First-principles data

| formula | symmetry | system | theory | remark | result | experiment |
|---|---|---|---|---|---|---|
| AgCl6Na2Rh | R3, #146 | - | HSE06 | - | lowest optical phonon at the zone centre (negative if imaginary) 38.63 cm⁻¹ | - |
| CaCu2GeTe4 | I-42m, #121 | - | LDA | doubtful: differences from other cells or methods may come from unequal k-meshes, smearings or other settings | lowest optical phonon at the zone centre (negative if imaginary) 16.43 cm⁻¹ | - |
| BaO2V | R-3m, #166 | - | r²SCAN | not the ground state | lowest optical phonon at the zone centre (negative if imaginary) 119.2 cm⁻¹ | - |
| BaLi2Se2SnTe2 | Fmm2, #42 | at the lattice parameters of Li2SrSnTe2Se2 | PBEsol | - | lowest optical phonon at the zone centre (negative if imaginary) 47.18 cm⁻¹ | - |
| CNTaTi | Imm2, #44 | - | PBEsol | - | lowest optical phonon at the zone centre (negative if imaginary) 154.7 cm⁻¹; electron-phonon coupling constant λ 0.861; electrons' mean free path at 300 K 1.859 nm | - |
| CuGe2PdSr | I-4m2, #119 | under 16 GPa pressure | PBEsol | - | lowest optical phonon at the zone centre (negative if imaginary) 68.78 cm⁻¹ | - |
| AsGa6P2Sb3 | P3m1, #156 | under uniaxial strain of +2.4% in the [0001] direction | PBEsol | - | lowest optical phonon at the zone centre (negative if imaginary) 32.60 cm⁻¹ | - |
| Ba5SeS3Te | Cm | - | r²SCAN | - | lowest optical phonon at the zone centre (negative if imaginary) 54.69 cm⁻¹; mean electronic relative permittivity 4.678; long-wavelength refractive index (mean over directions) 2.163 | - |
| P2Pd2Ta | P-3m1, #164 | - | PET-OMat-S (machine-learned potential) | - | lowest optical phonon at the zone centre (negative if imaginary) 97.68 cm⁻¹ | - |
| AgMgSn2Sr | I-4m2, #119 | - | HSE03 | - | lowest optical phonon at the zone centre (negative if imaginary) 42.30 cm⁻¹ | - |
| Cu2Ga2Ge | P-3m1, #164 | - | HSE06 | - | lowest optical phonon at the zone centre (negative if imaginary) 58.15 cm⁻¹ | - |
| Br3ClCuRb2 | Amm2, #38 | at the lattice parameters of Rb2AgBr3Cl | r²SCAN | - | lowest optical phonon at the zone centre (negative if imaginary) 40.94 cm⁻¹ | - |
| AgGa4LaMg | P4/mmm, #123 | - | HSE12s | - | lowest optical phonon at the zone centre (negative if imaginary) 49.69 cm⁻¹ | - |
| F6Li2Te | P-31m, #162 | - | PBEsol | - | lowest optical phonon at the zone centre (negative if imaginary) 60.06 cm⁻¹; mean electronic relative permittivity 2.741; long-wavelength refractive index (mean over directions) 1.656; birefringence (extraordinary less ordinary index) 0.004 | - |
| Ga2Sb2SeTe5 | P1, #1 | - | PET-OMat-S (machine-learned potential) | - | lowest optical phonon at the zone centre (negative if imaginary) 39.65 cm⁻¹ | - |
| AsF6O2P | P-1, #2 | under 8 GPa pressure | rVV10 | - | lowest optical phonon at the zone centre (negative if imaginary) 64.51 cm⁻¹ | - |
| AuPdTi6 | Pm-3, #200 | - | EAM (force field) | - | lowest optical phonon at the zone centre (negative if imaginary) 66.49 cm⁻¹ | - |
| Cu2P2Zr | P-3m1, #164 | under uniaxial strain of +4.5% in the [0001] direction | PBEsol | - | lowest optical phonon at the zone centre (negative if imaginary) 111.5 cm⁻¹ | - |
| ZnPt2In | Pmm2 | - | PBEsol | - | lowest optical phonon at the zone centre (negative if imaginary) 46.74 cm⁻¹ | - |
| 2H-WS2 | P63/mmc | +2.25% uniaxial strain along [11-20] | rev-vdW-DF2 | - | lowest optical phonon at the zone centre (negative if imaginary) 24.94 cm⁻¹; mean lattice thermal conductivity at 300 K 115.2 W/(m K); lattice thermal conductivity across the c axis at 300 K 171.3 W/(m K); mean lattice thermal conductivity at 300 K with a single isotope of each element 155.8 W/(m K) | unstrained WS2 (P63/mmc): thermal conductivity 53 W/(m K) (bilayer), thermal conductivity 124 W/(m K) (in the basal plane, 295 K) |
| Co3CuTa2 | R-3m, #166 | - | SevenNet-l3i5 (machine-learned potential) | - | lowest optical phonon at the zone centre (negative if imaginary) 55.79 cm⁻¹ | - |
| In2Na2SeTe3 | C2, #5 | - | PET-OMat-S (machine-learned potential) | - | lowest optical phonon at the zone centre (negative if imaginary) 33.10 cm⁻¹ | - |
| CaSb4Sr | P-1, #2 | +0.5% (001) biaxial strain | r²SCAN | - | lowest optical phonon at the zone centre (negative if imaginary) 44.08 cm⁻¹ | - |
| YSc5WO12 | P1 | -2% biaxial strain in the (001) plane | r²SCAN | - | lowest optical phonon at the zone centre (negative if imaginary) 133.2 cm⁻¹; mean electronic relative permittivity 4.708; long-wavelength refractive index (mean over directions) 2.170 | - |
| HfP4Pt4Ti2 | I-42m, #121 | - | r²SCAN | - | lowest optical phonon at the zone centre (negative if imaginary) 84.35 cm⁻¹; mean lattice thermal conductivity at 300 K 6.170 W/(m K); lattice thermal conductivity across the c axis at 300 K 6.490 W/(m K); lattice thermal conductivity along the c axis at 300 K 5.530 W/(m K); mean lattice thermal conductivity at 300 K with a single isotope of each element 6.192 W/(m K) | - |
| Cu2GeS3 | Imm2, #44 | under uniaxial strain of -2.25% in the [010] direction | HSE06 | - | lowest optical phonon at the zone centre (negative if imaginary) 68.49 cm⁻¹ | - |
| Mo5V3 | P4/mmm, #123 | - | HSE06 | - | lowest optical phonon at the zone centre (negative if imaginary) 61.70 cm⁻¹ | - |
| Rb4SSe | P4/mmm | +0.5% biaxial strain in the (001) plane | HSE03+SOC | - | lowest optical phonon at the zone centre (negative if imaginary) 45.00 cm⁻¹ | - |
| Ba3Mg3SbAs2H3 | R3 | - | r²SCAN | - | lowest optical phonon at the zone centre (negative if imaginary) 68.82 cm⁻¹; mean electronic relative permittivity 7.385; long-wavelength refractive index (mean over directions) 2.717; birefringence (extraordinary less ordinary index) -0.116 | - |
| CuNbPt2 | Pmmm, #47 | at the lattice parameters of WPt2Cu | r²SCAN | - | lowest optical phonon at the zone centre (negative if imaginary) 102.1 cm⁻¹ | - |
| AgInCl4 | I-4 | at 6 GPa | PBEsol | - | lowest optical phonon at the zone centre (negative if imaginary) 33.38 cm⁻¹; mean electronic relative permittivity 4.195; long-wavelength refractive index (mean over directions) 2.048 | - |
| NiPPd | P-62m, #189 | at the lattice parameters of PdNiAs | PBEsol | - | lowest optical phonon at the zone centre (negative if imaginary) 54.27 cm⁻¹ | - |